First-principles data

Calculations on Sr2Tl2Se5 in Ima2 with r²SCAN yield a formation enthalpy of -1.09 eV/atom.
Calculations on Li4CoF6 in Cmcm with r2SCAN+U yield a formation enthalpy of -2.92 eV/atom.
Calculations on Se in P2/c with r2SCAN+rVV10 yield a formation enthalpy of 0.02 eV/atom. In experiments on Se (amorphous), the formation enthalpy is 5 kJ/mol (relative to trigonal Se).
With SevenNet-l3i5 (machine-learned potential), we obtain for Cs3GaP2 in P2_1/c a formation enthalpy of -0.44 eV/atom.
Calculations on BiOTeSe2 in P4/nmm with r²SCAN yield a formation enthalpy of -0.51 eV/atom.
Calculations on Na2Ti6O13 in C2/m with GGA-PBE yield a formation enthalpy of -2.90 eV/atom. In experiments on Na2Ti6O13 (C2/m), the formation enthalpy is -6320 kJ/mol (powder, 298.15 K, hydrofluoric acid solution calorimetry).
Calculations on Pb6S5 in C2/m with r²SCAN yield a formation enthalpy of -0.53 eV/atom.
Calculations on La2AsSb in P4/mmm with HSE (remark: doubtful: it includes the strain energy of another functional's geometry) yield a formation enthalpy of -1.62 eV/atom.
With r²SCAN, we obtain for BaB5O7F3 in Cmc2_1 a formation enthalpy of -2.94 eV/atom.
Calculations on LiTlGa2Cl8 in R-3 with r2SCAN+rVV10 yield a formation enthalpy of -1.54 eV/atom.
Calculations on HfTa2N in P4/nmm with r²SCAN yield a formation enthalpy of -0.93 eV/atom.
With r2SCAN+rVV10, we obtain for Bi3TeS2 in P-3m1 a formation enthalpy of -0.29 eV/atom.